{"formula": "tetragonal Cu2S", "case": "temp. 300 K", "xc": "r2SCAN", "median mean free path (MFP) of heat-conducting phonons [nm]": 12, "κ-weighted median phonon speed [km s⁻¹]": 2.0, "median lifetime of heat-carrying phonons [ps]": 6.7}
{"formula": "Mn3Al2Si", "sg": "Cmmm", "xc": "HSE06", "remark": "doubtful", "B_0 [GPa]": 77}
{"formula": "O8ScSe2Tl", "sg": "P-3m1", "xc": "PBEsol", "ΔH_f [eV atom⁻¹]": -1.37}
{"formula": "MgO6Sr2Te", "sg": "C2/m", "case": "Mg-on-Te antisite defect (Mg_Te)", "xc": "r²SCAN with HSE06 band edges", "remark": "further charges may be stable", "unpaired electron count at charge 0": 4, "unpaired electron count at charge -1": 3, "unpaired electron count at charge -2": 2, "unpaired electron count at charge -3": 1, "unpaired electron count at charge -4": 0.00}
{"formula": "Bi2PoSe2", "sg": "R3m", "xc": "r²SCAN+rVV10", "cell volume per atom [Å³ per atom]": 31.3}
{"formula": "La8As3NS3", "sg": "R-3m", "xc": "r²SCAN+rVV10", "cell volume per atom [Å³ per atom]": 28.0}
{"formula": "stannite-type Cu2GeSe4Zn", "case": "substitutional Ga impurity at the Ge site (Ga_Ge), 1 of 4 replaced", "xc": "LDA", "calculated HOMO-LUMO gap [eV]": 0.000}
{"formula": "O4PtSn(100)", "sg": "I4_1md", "case": "O termination above PtSnO2", "xc": "r2SCAN", "tensile surface stress τ averaged over in-plane directions [N/m]": 1.5}
{"formula": "Ti4AuAg", "sg": "Cmmm", "xc": "HSE06", "lowest q = 0 optical phonon frequency ν_opt (minus sign if imaginary) [cm^-1]": 51.86}
{"formula": "CaCo2Mn4O12", "sg": "C2", "xc": "r²SCAN+U+rVV10", "electric field gradient V_zz at Ca [×10²¹ V/m²]": -4.33, "EFG asymmetry parameter η at the Ca site": 0.10, "absolute value of eQV_zz/h at the calcium nucleus [MHz]": 4.27, "highest zero-field quadrupole resonance frequency of the Ca nuclei [MHz]": 0.915, "electric field gradient V_zz at Co [×10²¹ V/m²]": -2.70, "EFG asymmetry parameter η at the Co site": 0.61}
{"formula": "Ca2Ni3PtSi4", "sg": "P-4m2", "xc": "r2SCAN", "per-atom electron population of the occupied Ni(3d) states": 8.9, "centroid of the occupied Ni 3d PDOS (E_F = 0) [eV]": -2.32, "per-atom electron population of the occupied Pt(5d) states": 9.0, "centroid of the occupied Pt 5d PDOS (E_F = 0) [eV]": -4.62, "per-atom electron population of the occupied Si(3p) states": 3.2, "centroid of the occupied Si 3p PDOS (E_F = 0) [eV]": -3.59}
{"formula": "CrGe3Pr", "sg": "P6_3/mmc", "xc": "r2SCAN", "remark": "4f moments left out", "d ln μ/d ln V of the magnetic moment μ": 1.41, "bulk modulus of elasticity [GPa]": 79.8}
{"formula": "OTi6", "sg": "P-31c", "case": "+3.6% biaxial strain parallel to (10-10)", "experiment": "unstrained OTi6 (P-31c): volume 15.49 Å³/atom (diffraction)", "xc": "r2SCAN", "cell volume per atom [Å³ per atom]": 15.9}
{"formula": "Br6HfTl2", "sg": "R-3", "xc": "r²SCAN+rVV10 shifted to the HSE06 gap", "long-wavelength index of refraction": 2.12, "high-frequency dielectric constant": 4.48, "real part of the complex refractive index at 589 nm": 2.20, "double refraction at long wavelengths": 0.023, "Δn(589 nm)": 0.027, "Abbe coefficient": 18}
{"formula": "ZnS0.3125Se0.6875/Ge on Ge(110)", "xc": "HSE06 + spin-orbit coupling", "remark": "this method failed a lab check: barrier for electrons", "ΔE_c (Ge relative to ZnS0.3125Se0.6875) [eV]": -0.016}
{"formula": "rhombohedral AlLaO3", "case": "vacancy–Sr complex (V_Al–Sr_La)", "xc": "HSE06", "remark": "the host may rearrange around Sr_La–v_Al(+1); a lower state of Sr_La–v_Al(+1) may be missing; the host may rearrange around v_Al(+2); a lower state of v_Al(+2) may be missing; a level of Sr_La–v_Al may be missing", "binding energy for Sr_La[-] + V_Al[2+] → (Sr_La-V_Al)[+] (positive if bound) [eV]": 1.15}
{"formula": "Na3RhF6", "sg": "P21/c", "xc": "r2SCAN", "average Bader volume per Na atom [Å3]": 8.1, "average Bader volume per Rh atom [Å3]": 11.9, "average Bader volume per F atom [Å3]": 14.8}
{"formula": "ordered Hg0.25Cd0.75Se0.5Te0.5", "sg": "Cmm2", "xc": "GLLB-SC", "reciprocal of the direction-averaged inverse hole effective mass [m_e]": 0.126}
{"formula": "melt-quenched amorphous SiB1.207N1.241 (density 2.561 g/cm³)", "xc": "r²SCAN+rVV10", "remark": "a learned potential made the glass", "specific heat capacity in the harmonic approximation at 500 K [J g⁻¹ K⁻¹]": 1.09, "specific heat capacity in the harmonic approximation at 600 K [J g⁻¹ K⁻¹]": 1.18}
{"formula": "ScF3 (110) (Pm-3m)/Si3N4 (10-10) (P31c) interface", "xc": "r²SCAN+rVV10 with HSE06 band edges", "ΔE_v (ScF3 relative to Si3N4) [eV]": -3.96, "ΔE_c (ScF3 relative to Si3N4) [eV]": -1.31}
{"formula": "ordered RhSn0.75Ge0.25", "sg": "Pm", "xc": "r2SCAN", "density of states at the Fermi energy [per eV per atom]": 0.39}
{"formula": "Fe2SbZr", "sg": "P6_3/mmc", "xc": "r2SCAN", "remark": "not the ground state", "magnetic moment per atom [μ_B/atom]": 1.04}
{"formula": "Cr2Ru", "sg": "Fd-3m", "case": "gap: HSE06", "xc": "PBEsol, with independent particles", "layer thickness d (OD = 3, λ = 193 nm) [nm]": 41, "thin-film refractive index (n) at λ = 193 nm": 0.72, "k (film, λ = 193 nm)": 2.78}
{"formula": "Ga6Mg2Sr", "sg": "Immm", "xc": "r2SCAN", "absorption cross section per unit volume of a small sphere in water from 400 to 700 nm [μm²/μm³]": 9.3, "absorption cross section per unit volume of a small sphere in water from 700 to 1350 nm [μm²/μm³]": 4.7}